Simulation summary

crystal  symmetry  system  lab value  theory  remark  volume [Å³ per atom]
MoAu$_{5}$  Cmmm, orthorhombic  -  -  r²SCAN  not the ground state  18
silicon monoselenide  Pnma, orthorhombic  -  -  optB86b-vdW  -  22
potassium tantalate  Pm-3m, cubic  -  volume 12.69 Å³/atom (298 K, diffraction)  r²SCAN  -  13
ilmenite-type silver antimonate  -  -  AgSbO3 (Fd-3m): volume 13.44 Å³/atom (298 K, diffraction)  r²SCAN  -  14
chalcopyrite magnesium silicon phosphide  -  [100] axis strained uniaxially by +2%  unstrained MgSiP2 (I-42d): volume 20.65 Å³/atom (diffraction)  MS-PBEl  -  21
ScTiAl$_{6}$  P4/mmm, tetragonal  -  -  AM05  -  16
LiTeF$_{6}$  Fm-3m, cubic  -  -  LDA  -  15
Sc$_{2}$MoRu$_{3}$  Cmmm, orthorhombic  -  -  r²SCAN  -  16
NaCu2SnF8  Cmmm  -  -  r²SCAN  -  13
NaLaTl$_{2}$I$_{6}$  R3, rhombohedral  -  -  optPBE-vdW  -  46
AlGaSSe$_{2}$  Pmm2, orthorhombic  superlattice period 2 + 2  -  r²SCAN  -  27
Ti$_{6}$Co$_{5}$Ga  Immm, orthorhombic  -  -  r²SCAN  -  14
yttrium niobate  P2/c, monoclinic  -  YNbO4 (C2/c): volume 12.22 Å³/atom (diffraction)  rev-vdW-DF2  -  12
Ni5Ge  C2/m  -  -  r²SCAN  -  11
Lu$_{4}$Co$_{2}$Sn$_{5}$  C2/m, monoclinic  -  -  HSEsol  -  21
Sc4AsSb2Bi  P2/m  at 1.5 GPa  -  GGA-PBEsol  -  23
Ba$_{2}$Ti$_{5}$O$_{9}$  Pmm2, orthorhombic  -  -  r2SCAN+U  -  12
V$_{2}$Cu$_{3}$Pd$_{3}$  C222, orthorhombic  -  -  MACE-MPA-0 (machine-learned potential)  not the ground state  14
CuZnScSe$_{3}$  Cm, monoclinic  -  -  GGA-PBEsol  -  23
BeHgS$_{2}$  P-4m2, tetragonal  -  -  r²SCAN  -  20
Mn$_{4}$AuC$_{2}$As  P-6m2, hexagonal  -  -  GGA-PBEsol  -  11
Zr5Sb3  P63/mcm  -  -  r²SCAN  -  23
titanium dioxide(B)  -  -  TiO2 (P42/mnm): volume 10.41 Å³/atom (diffraction)  vdW-DF3-opt2  -  12
Mn4SnSe8  R-3m  -  -  r²SCAN  -  24
PbSnSeTe  R-3m, rhombohedral  -  -  rev-vdW-DF2  -  32
copper indium sulfide  C2/m, monoclinic  -  CuInS2 (I-42d): volume 21.20 Å³/atom (diffraction)  MACE-MPA-0+D3(BJ) (machine-learned potential)  -  22
Ba$_{3}$MgIrO$_{6}$  R-3c, rhombohedral  -  -  r²SCAN  -  15
CaIn$_{3}$  P6$_{3}$/mmc, hexagonal  -  -  r2SCAN+rVV10  -  25
SrTe3O8  C2/c  -  SrTe3O8 (P42/m): volume 13.15 Å³/atom (295 K, diffraction)  r²SCAN  -  15
Hf$_{2}$CrMn$_{3}$  R-3m, rhombohedral  -  -  r²SCAN  -  16
Li4HF3  Pm-3m  -0.75% uniaxial strain along [111]  -  r²SCAN  -  8
Hf$_{2}$GeSb  P6$_{3}$/mmc, hexagonal  -  -  r²SCAN  -  22